DFT results

Q: What does DD-RSH-CAM give for a Bi self-interstitial (Bi_i) in LuBiO3 in Pnma, No. 62?
A: The charge-state transition level (+5/+3) referenced to the VBM is 0.91 eV, the charge-state transition level (+5/+3) under the CBM is 3.58 eV, the charge-state transition level (+3/+2) referenced to the VBM is 1.94 eV, the charge-state transition level (+3/+2) under the CBM is 2.55 eV, the charge-state transition level (+2/+1) referenced to the VBM is 2.08 eV and the charge-state transition level (+2/+1) under the CBM is 2.41 eV.

Task: estimate the DFT-r2SCAN result for LiY4ZnAl2 in R-3m, No. 166.
Answer: reflectivity (450 nm) 52 %, reflectivity (550 nm) 51 %, reflectivity (633 nm) 53 % and reflectivity (650 nm) 53 %

Task: estimate the DFT-r2SCAN result for Mg2Ir3Zn in P6_3/mmc, No. 194.
Answer: average QTAIM atomic volume of Mg 5.9 Å^3, average QTAIM atomic volume of Ir 24.0 Å^3 and average QTAIM atomic volume of Zn 12.1 Å^3

Q: What does DFT-r2SCAN give for La2IrPt3Al4 in P-4m2?
A: The phonon energy ħω below which 50% of the resistivity ρ(77 K) arises is 9.2 meV.

Q: What does DFT-r2SCAN give for Sr2MgRh3As4 in P-4m2, No. 115?
A: The unscreened Drude ħω_p is 4.00 eV, the minimum Drude plasma frequency over polarization directions is 2.27 eV, the first (lowest) plasmon energy is 15.82 eV, the localised surface plasmon Q factor (−ε1/ε2) for 633 nm light is 0.69, the solar absorptivity of the opaque material is 43 % and the T_vis of a 10 nm film is 55 %.

Q: What does r2SCAN+rVV10 give for BiSn3Te4 in R-3m, No. 166?
A: The N_6s(EF) of Bi in states/(eV·Bi atom) is 0.002, the N_6p(EF) of Bi in states/(eV·Bi atom) is 1.31, the N_5s(EF) of Sn in states/(eV·Sn atom) is 0.017, the N_5p(EF) of Sn in states/(eV·Sn atom) is 0.67, the N_5s(EF) of Te in states/(eV·Te atom) is 0.076 and the N_5p(EF) of Te in states/(eV·Te atom) is 0.11.

Task: estimate the r2SCAN shifted to the HSE06 gap result for CsAs3O8 in C2/c, No. 15.
Answer: direct optical absorption onset E_onset at 1 μm⁻¹ 5.19 eV, theoretical onset energy in excess of the band gap Eg 0.59 eV, direct optical absorption onset E_onset at 10 μm⁻¹ 5.92 eV, direct optical absorption coefficient α at λ = 589 nm 0.00 per μm and ideal solar cell efficiency for a 0.5 μm thick absorber with direct absorption only 0.0 %

Task: estimate the r2SCAN-L result for MgAuAs in P6_3mc, No. 186.
Answer: atomic volume 20 Å^3/atom

Task: estimate the HSE06+D3(BJ) result for GaAl4B3N8 in P3m1.
Answer: theoretical bandgap energy 2.1 eV

Task: estimate the r2SCAN with spin–orbit coupling result for hP12-tungsten diboride in P6_3/mmc, No. 194 (remark: The undoped crystal's own electrons and holes change the coefficient by 10 μV/K or more up to 10²¹ per cm³ at 300 K, up to 10²¹ at 600 K and up to 10²¹ at 900 K, and the second set's often at heavier doping and lower temperature too. Those values, of which some even have their sign reversed, hang on the overlap, and on giving electrons and holes the same relaxation time. r2SCAN can close a real gap).
Answer: S (undoped, τ ∝ 1/DOS, 600 K) -19 uV/K and S (undoped, τ ∝ 1/DOS, 900 K) -22 uV/K

Q: What does DFT-r2SCAN give for CoS2 (cobalt disulfide) in Pa-3, No. 205?
A: The lattice constant a is 5.528 Å.
Experimentally, it has a = 5.52 Å (cattierite, natural mineral, minor Ni and Fe).

Task: estimate the DFT-HSE06 result for interstitial H in amorphous HfO2 (mean over sites) (remark: this method failed its lab check; a learned potential made the glass; the carrier often lies away from the defect).
Answer: charge-state transition level (+1/0) referenced to the VBM 4.92 eV, charge-state transition level (+1/0) under the CBM 0.71 eV, charge-state transition level (0/-1) referenced to the VBM 2.53 eV and charge-state transition level (0/-1) under the CBM 3.10 eV

Task: estimate the DFT-HSE06 result for Pb2O3 (lead sesquioxide) in Pnma, No. 62.
Answer: atomic volume 18 Å^3/atom
As measured, Pb2O3 (P21/c) has a volume of 15.28 Å³/atom (diffraction).

Task: estimate the DFT-r2SCAN result for Ca2PdCu4As3 in P-4m2.
Answer: imaginary part of the interband dielectric function at 0.5 eV 31, imaginary part of the interband dielectric function at 0.75 eV 14, imaginary part of the interband dielectric function at 1 eV 14, imaginary part of the interband dielectric function at 1.25 eV 17, imaginary part of the interband dielectric function at 1.5 eV 18 and imaginary part of the interband dielectric function at 2 eV 18

Q: What does DFT-r2SCAN give for SrPdIn2Sn in I4mm?
A: The plasma energy is 5.17 eV, the vF,rms is 8.77 ×10⁵ m/s, the electrical resistivity times electron MFP is 16.4 ×10⁻¹⁶ Ω m², the lowest plasma frequency ωp is 5.10 eV, the largest principal plasma frequency is 5.21 eV and the ρ × λ (best axis) is 16.4 ×10⁻¹⁶ Ω m².

Q: What does DFT-r2SCAN give for Mg3Ag2Zn2Ga4 in P-3m1, No. 164?
A: The N_4d(EF) of Ag in states/(eV·Ag atom) is 0.058, the N_3d(EF) of Zn in states/(eV·Zn atom) is 0.010, the N_4s(EF) of Ga in states/(eV·Ga atom) is 0.056 and the N_4p(EF) of Ga in states/(eV·Ga atom) is 0.54.

Q: What does DFT-r2SCAN give for ZrRu3C in Pm-3m, No. 221 (remark: metallic, and in good metals electrons carry most of the heat)?
A: The electronic part of the thermal conductivity at room temperature derived from the electrical resistivity via the W–F law is 64 W/(m·K), the bulk/shear modulus ratio is 1.66, the vl is 7.07 km s⁻¹, the S-wave velocity VS is 4.09 km s⁻¹, the vm is 4.54 km s⁻¹, the ΘD is 567 K and the minimum phonon thermal conductivity is 1.5 W/(m·K).

Q: What does DFT-HSE06 give for the Ba8Au2P (100) surface in C2/m, No. 12 (slab thickness = 13.2 Å) (remark: doubtful: it includes the strain energy of another functional's geometry)?
A: The γ_surf is 0.2 J/m^2.

Q: What does AM05 give for PdB in Pnma, No. 62?
A: The DOS within ~0.4 eV of EF is 0.395 states/eV per atom.

Task: estimate the DFT-r2SCAN result for La4CoSn in C2/m, No. 12.
Answer: volume magnetization μ0M 0.020 T and DOS spin polarization at EF -4 %

Q: What does DFT-r2SCAN give for HfCoAs in Pnma?
A: The Hf a-axis RMS displacement at 298 K is 0.058 Å, the root-mean-square displacement of hafnium atoms along b at 298 K is 0.064 Å, the rms vibrational amplitude of hafnium in the c direction at 298 K is 0.059 Å, the Co a-axis RMS displacement at 298 K is 0.070 Å, the root-mean-square displacement of cobalt atoms along b at 298 K is 0.068 Å and the rms vibrational amplitude of cobalt in the c direction at 298 K is 0.068 Å.

Q: What does DFT-r2SCAN give for MnPt5Cu2 in I4/mmm?
A: The average QTAIM atomic volume of Mn is 9.5 Å^3, the average QTAIM atomic volume of Pt is 16.8 Å^3 and the average QTAIM atomic volume of Cu is 10.2 Å^3.

Q: What does r2SCAN+rVV10 give for Mg4In3Bi4 in Immm, No. 71?
A: The Vzz(Mg) is -0.43 ×10²¹ V/m², the ηQ(Mg) is 0.29, the magnitude of the Mg quadrupole coupling constant is 2.09 MHz and the highest Mg NQR frequency is 0.616 MHz.

Q: What does DFT-r2SCAN give for the YbCoC2 (100) surface in Amm2, No. 38 (terminated by half a plane of Yb, with CoC2 beneath)?
A: The γ_surf is 1.8 J/m^2.

Task: estimate the DFT-r2SCAN result for Y2Th2Cr8Al5GeC6 in Amm2, No. 38 (remark: the magnetic order is undecided).
Answer: maximum magnetic moment on an individual atom 1.80 μ_B, volume magnetization μ0M 0.01 T, abs(P(EF)) 23 % and magnetic energy difference ΔE = E_other − EFM (lowest-energy other order) -130 meV per magnetic atom

Task: estimate the DSH result for Al3PAs2 in P3m1, No. 156.
Answer: theoretical minimum direct energy gap 3.120 eV

Q: What does DFT-r2SCAN give for non-crystalline (ZnO)0.663(Ga2O3)0.205(WO3)0.133 (remark: a learned potential made the glass)?
A: The static dielectric constant is 13.4.

Q: What does DFT-r2SCAN give for KGaSi3O8 feldspar in P-1, No. 2?
A: The silicon 3p occupation number per atom is 0.9, the occupied Si 3p band center relative to the valence band maximum is -4.38 eV, the oxygen 2p occupation number per atom is 5.2 and the occupied O 2p band center relative to the valence band maximum is -2.49 eV.

Task: estimate the r2SCAN+rVV10 result for CsUIrS3 in Cmcm, No. 63.
Answer: U-site μ_spin magnitude (incl. SOC) 1.19 μ_B and Ir-site μ_spin magnitude (incl. SOC) 0.18 μ_B

Q: What does DFT-r2SCAN give for gamma-pentaniobium trisilicide?
A: The unscreened Drude ħω_p is 2.38 eV, the minimum Drude plasma frequency over polarization directions is 2.08 eV, the first (lowest) plasmon energy is 20.37 eV, the solar absorptivity of the opaque material is 42 %, the T_vis of a 10 nm film is 19 % and the width of the hyperbolic region is 0.00 eV.

Task: estimate the DFT-r2SCAN result for the (100) surface of TmRuGe in Pnma (ending in Tm over Ru).
Answer: azimuthally averaged tensile surface stress 2.0 N/m

Task: estimate the DFT-r2SCAN result for SrSc2S4 in Cmcm, No. 63.
Answer: average QTAIM atomic volume of Sr 18.0 Å^3, average QTAIM atomic volume of Sc 10.2 Å^3 and average QTAIM atomic volume of S 28.4 Å^3